{"compound": "MgBi2O6", "space_group": "P4_2/mnm, no. 136", "method": "r2SCANh", "calculated smallest direct gap [eV]": 0.805, "median energy of the optical transitions [eV]": 6.198, "measured": "band gap = 1.66 eV (trirutile, powder, UV-Vis diffuse reflectance)"}
{"compound": "NaH2N", "space_group": "P-42_1m, no. 113", "method": "HSE06+D3(BJ)", "calculated smallest direct gap [eV]": 4.283}